Simulation summary

crystal, symmetry, system, functional, remark, result, experiment
orthorhombic La2YRu, Cmcm, -, DFT-r2SCAN, -, real part of the dielectric constant at a wavelength of 633 nm 0.85; imaginary relative permittivity (2nk) at 633 nm 20, -
orthorhombic Ba2FeWO6, Immm, "neutral Ba vacancy defect, Ba-rich", r2SCAN+U, -, E_f 5.92 eV, -
cubic TiNb3CN3, Pm-3m, "neutral C vacancy defect, 32 atoms per supercell, pure elements as reference", DFT-r2SCAN, doubtful, E_f -0.10 eV, -
monoclinic Sr2Dy2CuAuTe6, P2_1/m, -, DFT-HSE06, 4f levels left out, theoretical electronic band gap 1.21 eV, -
orthorhombic selenium dioxide, Cccm, -, r2SCAN+rVV10, -, ΔE_f -0.71 eV per atom, SeO2 (P42/mbc): formation enthalpy -225 kJ/mol (298 K)
Bi10Mo3O24, C2, Br on O's site, the study of a defect in HSE06 (with r2SCAN's lattice and size correction), -, "HSE06 donor ionization energy 1.56 eV; HSE06 acceptor ionisation energy of the defect, measured from the top of the valence band 3.00 eV; HSE06 energy separation between the deepest defect level and the nearest band edge 1.56 eV", -
Ti5Co4In, P4/mmm, -, r2SCAN+SOC, -, MAE density -0.24 MJ/m³; magnetic anisotropy ΔE -0.054 meV per magnetic atom; magnetization due to electron spin 0.32 T, -
Pt2HfGe, Cmcm, -, DFT-HSE06, -, theoretical electronic band gap 0.00 eV, -
zinc-blende cadmium oxide, -, -, DFT (LDA), -, theoretical electronic band gap 0.00 eV, CdO (Fm-3m): band gap 0.8 eV
monoclinic CsTlGeOSe2, C2/m, -, r2SCAN+rVV10, -, conduction-band density-of-states effective mass 1.7 m0; effective conduction band density of states (300 K) 5.4e+19 cm^-3; energy separation between the two lowest conduction bands 0.57 eV; effective hole mass 0.93 m0; hole density-of-states effective mass 4.8 m0; valence-band effective DOS at 300 K 2.6e+20 cm^-3, -
wurtzite beryllium telluride, -, -, DFT-PBEsol, -, "frequency of the lowest Γ-point optical mode (negative values denote imaginary frequencies) 65.54 cm⁻¹; κ_l,avg (300 K) 68.09 W/m·K; κ_L (⊥ c, 300 K) 69.19 W/m·K; κ_L along the c axis at 300 K 65.89 W/m·K; average κ_L at 300 K (isotopically pure) 133.4 W/m·K", -
trigonal Ta3SeBr4Cl3, P3m1, -, r2SCAN+rVV10, -, in-plane (ab) electron effective mass 5.4 m0; m_e* along c 1.5 m0, -